Computed values

When a substitutional Eu impurity at the Ca site (Eu_{Ca}) in monoclinic CaGe2O5 is calculated with r²SCAN with HSE06 band edges, the emission bandwidth at 300 K for hole capture by a center of charge 0 is 0.52 eV. We ran r²SCAN on La2PdGa3 (space group Fmmm) and found that its product of resistivity and electron mean free path along the least favourable axis is 31.3 ×10⁻¹⁶ Ω m². We ran r²SCAN on NiPd3Cu4 (space group Immm) and found that its magnetic moment on the nickel atom is 0.70 μB. We ran r²SCAN+rVV10 on the cubic NbC(100)/rhombohedral GeSb2Te4(0001) interface and found that its minimum distance across the interface d_min is 3.11 Å. When CsSbSe4 (space group P-1) is calculated with HSE06, the calculated band-gap energy is 1.69 eV. When PrGaSi (space group P-6m2) is calculated with r²SCAN, the average volume per atom is 21.6 Å^3/atom. When Ba4CaTe5 (space group R-3m) (evaluated at temperature T = 600 K) is calculated with r²SCAN+rVV10, the frequency at 50% cumulative lattice thermal conductivity for 100 nm grains is 50 cm-1 and the frequency at 90% cumulative lattice thermal conductivity for 100 nm grains is 86 cm-1. When the interface of SrHfxSn1−xO3 (x = 0.25) with PbHfO3, coherently strained to (001)-oriented SrHf0.25Sn0.75O3 is calculated with a dielectric-dependent hybrid+SOC (remark: this method failed a lab check: barrier for electrons), the barrier height for electrons going from SrHf0.25Sn0.75O3 to PbHfO3 is -0.404 eV. We ran r²SCAN with HSE06 band edges on a substitutional Ge impurity at the P site (Ge_{P}) in CaIr2P2 (space group P3221) and found that its transition level ε(-/0) measured from the VBM is 0.01 eV and its transition level ε(-/0) measured down from the CBM is 0.72 eV. We ran PBEsol on Rh2Co3 (space group I4/mmm) (at p = 2 GPa) and found that its lattice constant a is 2.591 Å, its c lattice constant is 17.34 Å, its density is 10.92 g/cc, its mean nearest-neighbour distance is 2.476 Å, its shortest Rh–neighbor distance in the first coordination shell is 2.561 Å and its distance from rhodium to the furthest atom in its first coordination sphere is 2.661 Å. When MgScAu2 (space group P63/mmc) is calculated with PBEsol, the ΔHf is -0.71 eV per atom. We ran HSE06 on Ti2SiN (space group P63/mmc) and found that its density of states within about 0.4 eV of the Fermi energy is 0.320 states/eV per atom. Experimentally, CeB6 (Pm-3m) has a = 4.137 Å (100 K, diffraction). When cerium hexaboride (CeB6) (space group Pm-3m) is calculated with HSE06+D3, the lattice constant a is 4.088 Å. When HfMo2SiC4 (space group P3m1) (on the lattice of TiMo2SiC4) is calculated with HSE06, the density of states within about 0.2 eV of the Fermi energy is 0.162 states/eV per atom. When the F vacancy (V_{F}) in BaSr2GaO4F (space group I4/mcm) (at the defect's most favorable μ limit) is calculated with r²SCAN with HSE06 band edges, the defect formation enthalpy with the Fermi energy at midgap is 0.26 eV. When the cubic ScPt3(100)/cubic ZnGa2O4(100) interface is calculated with r²SCAN+rVV10, the minimum distance across the interface d_min is 1.91 Å and the dipole-induced potential shift at the interface is -1.61 eV. We ran r²SCAN+rVV10 on C14H11ClF3N (space group P-1) and found that its ΔE_hull is 221 meV/atom, its cohesive energy per atom is 5.05 eV per atom and its density is 1.56 g/cc. We ran r²SCAN on VMnPd2 (space group P4/mmm) and found that its real part of the dielectric function at 633 nm is 10 and its ε2 at 633 nm is 32. When a cubic ZrMo2(100)/hexagonal ZnO(11-20) Schottky contact is calculated with r²SCAN+rVV10 with HSE06 band edges (remark: this method failed a lab check: a barrier's change between two metals on one substrate), the φBn is -0.02 eV and the φBp is 2.54 eV. We ran r²SCAN on Pb2NpTeO8 (space group P21/c) and found that its conduction-band effective mass is 6.80 m0. We ran r²SCAN on La2PdCu3P4 (space group P-4m2) and found that its second-order elastic constant C11 is 157 GPa, its second-order elastic constant C12 is 87.1 GPa, its second-order elastic constant C13 is 99.6 GPa, its second-order elastic constant C33 is 168 GPa, its second-order elastic constant C44 is 61.8 GPa and its second-order elastic constant C66 is 28.0 GPa. When Cu2AuTaTe4 (space group Pma2) is calculated with r²SCAN+rVV10, the magnetization M is 0.00 μ_B/atom. We ran r²SCAN on Mg2GaAl (space group C2/m) and found that its product of resistivity and electron mean free path along the least favourable axis is 10.0 ×10⁻¹⁶ Ω m². We ran r²SCAN+U on Li2NiCr3O8 (space group R-3m) and found that its average volume per atom is 9.8 Å^3/atom.